Calculations on lanthanum platinum zinc germanide (LaPtZn2Ge) [Imm2, no. 44] with r2SCAN yield a La 5d orbital occupancy per atom of 2.4, a lanthanum 5d band centre (filled states only, Fermi level at zero) of -2.31 eV, a La 4f orbital occupancy per atom of 0.2, a lanthanum 4f band centre (filled states only, Fermi level at zero) of -1.83 eV, a Pt 5d orbital occupancy per atom of 9.1 and a platinum 5d band centre (filled states only, Fermi level at zero) of -3.17 eV.
Calculations on UTl3I2F6 [C2/m, no. 12] with HSE06 yield a calculated minimum direct band gap of 1.78 eV.
Calculations on HfTiPtS6 [Cm] with LDA yield a calculated minimum direct energy gap of 0.689 eV.
With r2SCAN, we obtain for ScGa(BO3)2 [R-3] (at 600 K) a frequency below which phonons contribute 50% of κL in 100 nm grains of 132 cm⁻¹ and a frequency below which phonons contribute 90% of κL in 100 nm grains of 321 cm⁻¹.
With Stillinger-Weber (force field), we obtain for cadmium mercury sulfide (Cd5Hg3S8) [P3m1, no. 156] a bulk modulus K of 64 GPa.
Calculations on Ga2In5P3As4 [R3m, no. 160] with PET-OMAD-S (machine-learned potential) yield a softest optical mode frequency at q = 0 (negative if unstable) of 26.45 cm⁻¹.
Calculations on a (1 0 0) slab of NiB4O7 [Cmcm, no. 63] (top layer O, then B, from the bulk band edges) with HSE06 yield a surface EA of 5.77 eV.
Calculations on nickel zirconium silicide (Ni2ZrSi) [Cmcm, no. 63] with HSE06 yield a calculated electronic band gap of 0.00 eV.
With HSE06+SOC, we obtain for hole carriers in HgAg2GeTe2Se2 [C2, no. 5] a Seebeck coefficient S at T = 900 K and doping concentration 1e+18 cm⁻³ of -64 uV/K, a Seebeck coefficient S at T = 900 K and doping concentration 1e+19 cm⁻³ of 388 uV/K, a Seebeck coefficient S at T = 900 K and doping concentration 1e+20 cm⁻³ of 260 uV/K and a Seebeck coefficient S at T = 900 K and doping concentration 1e+21 cm⁻³ of 123 uV/K.
With vdW-DF, we obtain for a neutral iridium monovacancy (V_Ir) in intermetallic IrZnGa4 [I4/mcm, no. 140] (24-atom cell, from the pure elements) (remark: doubtful: it includes the strain energy of another functional's geometry) an E_f of 1.18 eV.
With r2SCAN, we obtain for PtSn4 [Ccce] a L* (CIELAB colour) of 85, a color coordinate a* of 0.00, a CIELAB yellow-blue coordinate b* of -1 and a chroma (C*ab) of 1.
Calculations on In3SnSe6 [P21/m] with HSE06 yield a calculated band-gap energy (incl. SOC) of 0.00 eV.
With r2SCAN+rVV10, we obtain for amorphous Hf68Zr17Al10Si5 oxide (remark: a learned potential made the glass; this method failed its lab check; its conductivities tend to be low) a kAF (T = 100 K) of 0.407 W/(m·K), a kAF (T = 150 K) of 0.577 W/(m·K), a kAF (T = 200 K) of 0.708 W/(m·K), a kAF (T = 250 K) of 0.804 W/(m·K), a kAF (T = 400 K) of 0.961 W/(m·K) and a kAF (T = 500 K) of 1.01 W/(m·K).
With r2SCAN+rVV10, we obtain for a (0 4 1) slab of intermetallic Ca3ZnAl [Cmcm, no. 63] an electron work function of 2.65 eV.
With r2SCAN+rVV10, we obtain for nickel tin selenide (Ni2SnSe3) [P-3m1, no. 164] a bulk modulus K of 68 GPa.
With r2SCAN, we obtain for Ba3Gd4O9 [R3] a dNN(Gd–O) of 2.23 angstrom and a dNN(Ba–O) of 2.63 angstrom.
Calculations on SrYAgTe2Se [Cmcm] with r2SCAN+rVV10 yield a mean on-site interatomic force constant (IFC) for Ag of 60 N/m, a mean on-site interatomic force constant (IFC) for Sr of 48 N/m, a mean on-site interatomic force constant (IFC) for Y of 91 N/m, a mean on-site interatomic force constant (IFC) for Te of 85 N/m and a mean on-site interatomic force constant (IFC) for Se of 93 N/m.
With r2SCAN, we obtain for iridium gallium germanide (IrGaGe) [F-43m, no. 216] a L* (CIELAB colour) of 74, a color coordinate a* of 7, a CIELAB yellow-blue coordinate b* of -7 and a chroma (C*ab) of 10.
Calculations on rubidium chromium nitride (RbCrN2) [Fd-3m, no. 227] with r2SCAN yield a highest magnetic moment on any atom of 0.91 μ_B, a magnetic polarization J of 0.17 T, a magnitude of the spin polarization at the Fermi level of 47 % and an E(lowest non-FM order) − E(FM) of 15 meV per magnetic atom.
With r2SCAN+U+rVV10, we obtain for Ni2TeO3Cl2 [P2_1/m, no. 11] a net magnetic moment μ of 0.00 Bohr magnetons per atom.
Calculations on CsPO2N2H4 [P4_32_12, no. 96] with r2SCAN yield an abs(CQ) for N of 3.70 MHz and a maximum nitrogen nuclear quadrupole resonance (NQR) frequency of 2.89 MHz.
With r2SCAN, we obtain for intermetallic Hf2CoGa3 [Cm, no. 8] a Ga 4p orbital occupancy per atom of 2.4 and a gallium 4p band centre (filled states only, Fermi level at zero) of -3.53 eV.
Calculations on Zr3Ru4Ge4 [Immm] with PET-OMAD-S (machine-learned potential) yield a softest optical mode frequency at q = 0 (negative if unstable) of 90.63 cm⁻¹.
Calculations on a magnesium dopant on a terbium site (Mg_Tb) in cesium terbium zinc selenide (CsTbZnSe3) [Cmcm, no. 63] with HSE06 (remark: further charges may be stable; 4f levels left out) yield a transition level (+/-) above Ev of 0.54 eV and a transition level (+/-) below Ec of 2.45 eV.
Calculations on CoYbB5O10 [P2_1/c, no. 14] with r2SCAN+U yield an average Bader volume of Yb of 12.2 Å3, an average Bader volume of Co of 9.7 Å3, an average Bader volume of B of 1.3 Å3 and an average Bader volume of O of 12.2 Å3.
Calculations on MnGeB2O6 [P312, no. 149] (temperature: 300) with Boltzmann equation in PET-OMat, on a structure that the potential relaxed and DFT didn't yield a directionally averaged lattice contribution to the thermal conductivity at 300 K (MLFF + BTE) of 8.91 W/(m·K), a lattice thermal conductivity along the most conductive direction at 300 K from the Boltzmann transport equation with a machine-learned potential of 9.67 W/(m·K), a lattice thermal conductivity along the least conductive direction at 300 K (BTE, machine-learned potential) of 7.37 W/(m·K), a MLIP-based Boltzmann-transport lattice thermal conductivity anisotropy (highest/lowest direction) at 300 K of 1.31, an average lattice thermal conductivity without isotope scattering at 300 K from the Boltzmann transport equation with a machine-learned interatomic potential of 9.05 W/(m·K) and a mean frequency-normalised phonon linewidth at 300 K from MLIP-based Boltzmann transport of 1.61 %.
Calculations on intermetallic CaY2Mg5 [Cmmm, no. 65] with r2SCAN yield an average energy of a set of vacancies of 1.29 eV.
Calculations on titanium ruthenium germanide (Ti4RuGe) [P1, no. 1] with r2SCAN yield an E_f of -0.52 eV atom⁻¹.
Calculations on potassium tantalum oxide (KTaO3) [Pm-3m, no. 221] with PBEsol yield a Voigt–Reuss–Hill shear modulus of 128.8 GPa, a Young's modulus E in the Hill approximation of 319.0 GPa, a C11 of 453.7 GPa, a C12 of 77.70 GPa and a C44 of 99.62 GPa. When it is measured, the shear modulus is 124 GPa, the Young's modulus is 316 GPa, the C11 is 393.6 GPa, the C12 is 103 GPa (cubic, single crystal, 298 K) and the C44 is 99 GPa (cubic perovskite, single crystal, Brillouin scattering).
With r2SCAN, we obtain for iron rhodium oxide (Fe2RhO) [P3m1, no. 156] a DOS at the Fermi level of 0.68 per eV per atom.
With r2SCAN, we obtain for Au2Ti6ON [Fm-3m, no. 225] a density of 8.47 g cm⁻³.
Calculations on a lithium dopant on a zinc site (Li_Zn) in zinc zirconium niobium oxide (ZnZrNb2O8) [P2, no. 3] with r2SCAN with HSE06 band edges yield a number of singly occupied orbitals in the +2 charge state of 1, a number of singly occupied orbitals in the +1 charge state of 0.00, a number of singly occupied orbitals in the 0 charge state of 1 and a number of singly occupied orbitals in the -1 charge state of 0.00.